DFT results

sodium thioarsenate (Cmc2<sub>1</sub>, orthorhombic) was studied in r²SCAN, where its maximum longitudinal piezoelectric stress coefficient equals 0.34 C/m2 and its maximum effective transverse piezoelectric coefficient e<sub>31</sub>,f equals 0.45 C/m2. Within r²SCAN, Zn<sub>2</sub>Cd<sub>4</sub>SeTe<sub>5</sub> (Pmm2, orthorhombic) ((010) plane strained biaxially by +0.8%) is found to have a maximum first-shell Cd–neighbour separation r<sub>max</sub> of 2.832 angstrom and a strain perpendicular to the (010) plane of -0.670 %. K2ZrO3 (C2/m) was studied in r²SCAN, where its magnetization M equals 0.00 Bohr magnetons per atom. Within r²SCAN+rVV10, FeCl2 (P21/c) is found to have a D<sub>calc</sub> of 3.34 g/cc and a cohesive energy of 3.67 eV atom⁻¹. Experimentally, FeCl2 (R-3m) has a cohesive energy of 3.47 eV per atom (heats of formation). Experimentally, FeCl2 (hexagonal, R-3m) has a density of 3.16 g/cm³ (298 K). Within r²SCAN, averaged at 300 K, LiGaO2 (Pna21) is found to have an average effective mass of holes of 1.94 m₀. TiSiC<sub>2</sub> (R3m, rhombohedral) was studied in GGA-PBEsol, where its min. optical phonon freq. at Γ (imag. as negative) equals 164.2 1/cm, its κ<sub>l</sub>,avg (300 K) equals 106.2 W m⁻¹ K⁻¹, its κ<sub>lat</sub> ⊥ c at 300 K equals 129.4 W m⁻¹ K⁻¹, its lattice thermal conductivity in the c direction at 300 K equals 59.81 W m⁻¹ K⁻¹ and its average lattice thermal conductivity of the isotopically pure crystal at 300 K equals 117.6 W m⁻¹ K⁻¹. Within GGA-PBE, LiIr (Fd-3m, cubic) is found to have a volume per atom of 13.2 Å^3/atom. In experiments on LiIr (P-6m2), the volume is 13.36 Å³/atom (diffraction). Ba<sub>4</sub>Hg<sub>2</sub>P (P4/mmm, tetragonal) was studied in linear response in PBEsol, where its EPC constant λ equals 0.60. Th<sub>2</sub>Sb<sub>3</sub>Se (P4mm, tetragonal) was studied in GGA-PBEsol, where its electrical resistivity of a square nanowire 8 nm wide at 300 K equals 32.0 μΩ·cm. B2 YIn (Pm-3m, cubic) was studied in GGA-PBEsol (remark: without LO-TO splitting), where its highest phonon wavenumber at q = 0 (without LO–TO splitting) equals 134 1/cm. Within r²SCAN, LiPCl<sub>6</sub> (R-3, rhombohedral) is found to have a magnetization M of 0.00 Bohr magnetons per atom. Within r²SCAN+rVV10, LuHO (P42/mmc) is found to have a formation energy per atom of -2.50 eV atom⁻¹. CoPtCuNi (P4mm, tetragonal) was studied in PET-OMat-S (machine-learned potential), where its formation energy per atom equals 0.01 eV atom⁻¹. TlBa<sub>2</sub>NbO<sub>6</sub> (R-3, rhombohedral) was studied in HSE06, where its calculated band gap equals 3.71 eV. CsCl-type RhIn was studied in optB88-vdW (remark: without LO-TO splitting), where its highest phonon wavenumber at q = 0 (without LO–TO splitting) equals 159 1/cm. Within HSE06@PBE, Hf<sub>2</sub>N<sub>2</sub>S (P-3m1, trigonal) is found to have a calculated band gap of 1.86 eV. Within GGA-PBE, HfMoC (P3m1, trigonal) is found to have a volume per atom of 14.2 Å^3/atom. Within r²SCAN+rVV10, CuMgScS3 (P63mc) is found to have a formation energy per atom of -1.51 eV atom⁻¹. A 2D sheet of Tl<sub>4</sub>O<sub>3</sub> (P2<sub>1</sub>/m, monoclinic) (2 monolayers) was studied in rev-vdW-DF2, where its cleaving energy equals 0.31 J/m^2. Within a learned potential, quasi-harmonic to first order, on a structure that the potential relaxed and DFT didn't, BaCu<sub>2</sub>Ge<sub>2</sub>O<sub>7</sub> (Pnma, orthorhombic) is found to have an average linear thermal expansion coefficient at 300 K (machine-learning potential) of 8.3 ×10⁻⁶ K⁻¹, an average coefficient of linear thermal expansion between 300 and 1000 K from a machine-learned interatomic potential of 9.6 ×10⁻⁶ K⁻¹, an average Grüneisen parameter at 300 K from a machine-learning potential of 0.91, a MLIP-predicted isochoric thermal pressure coefficient at 300 K of 2.05 MPa/K, a lattice thermal expansion coefficient (1/a)(da/dT) at 300 K with an ML potential of 12.3 ×10⁻⁶ K⁻¹ and an α<sub>b</sub> (300 K, MLIP) of 2.2 ×10⁻⁶ K⁻¹. Cd2SeI2 (R-3m) was studied in r²SCAN+rVV10, where its calculated Kane energy E<sub>P</sub> of the lowest direct interband transition equals 0.14 eV and its calculated absorption onset relative to the band gap equals 0.39 eV. LiNbI<sub>2</sub>Cl<sub>6</sub> (P2/m, monoclinic) was studied in r²SCAN+rVV10, where its formation energy per atom equals -1.31 eV atom⁻¹. TaNbCN (P3m1) was studied in GGA-PBEsol, where its K<sub>0</sub> equals 319 GPa. NiRhAl2 (P4/mmm) was studied in r²SCAN, where its formation energy per atom equals -0.91 eV atom⁻¹. YZnAlSi<sub>2</sub> (P3m1, trigonal) was studied in r²SCAN, where its K<sub>0</sub> equals 82 GPa. Within GGA-PBEsol, sodium iodide (Fm-3m, cubic) (at p = 1 GPa) is found to have an a-axis length of 6.286 angstrom, a D<sub>calc</sub> of 4.008 g/cc, a mean nearest-neighbour distance of 3.143 angstrom, a distance from sodium to the closest atom in its first coordination shell of 3.143 angstrom, a maximum first-shell Na–neighbour separation r<sub>max</sub> of 3.143 angstrom and a volume strain ε<sub>V</sub> of -4.901 %. As measured, NaI (Fm-3m) at ambient pressure has a density of 3.67 g/cm³ (nominal density). As measured, NaI (NaCl structure, Fm-3m) at ambient pressure has a = 6.462 Å. Within GGA-PBE, Mg<sub>2</sub>SnSiN<sub>4</sub> (C2, monoclinic) ((001) plane strained biaxially by +2.4%) is found to have a hole eff. mass (directional harmonic avg.) of 4.560 m₀, an E<sub>strain</sub> of 11.29 meV/atom and a ⟨σ<sub>∥</sub>⟩ (tension positive) of 6.006 GPa. Na vacancy in NaYTiO4 (P-421m) was studied in the study of a defect (r²SCAN+rVV10, against HSE06's band edges), where its defect formation energy at mid-gap under the most favorable growth conditions equals 1.06 eV. MgRh4Ir4 (I4/mmm) (wavelength: 633, thickness: 10) was studied in GGA-PBEsol, where its average 400–700 nm optical absorption per particle volume for a small spherical nanoparticle in water equals 8.5 μm² per μm³, its average 700–1350 nm optical absorption per particle volume for a small spherical nanoparticle in water equals 2.1 μm² per μm³ and its mean interband contribution to Im ε between 800 and 2500 nm equals 95.1. NaInSe2 (R-3m) (+3.6% biaxial strain in the (0001) plane, other dimensions held) was studied in HSE06@PBE, where its calculated band gap equals 1.61 eV. HfTiN (Cmmm, orthorhombic) was studied in r²SCAN, where its D<sub>calc</sub> equals 9.64 g/cc, its cohesive energy equals 6.67 eV atom⁻¹ and its DOS at E<sub>F</sub> equals 0.42 per eV per atom. Within r²SCAN, of the electrons alone, at long wavelengths, Rb2HgSnSe4 (I-42m) is found to have an index of refraction (n) of 2.326 and a birefringence of 0.449.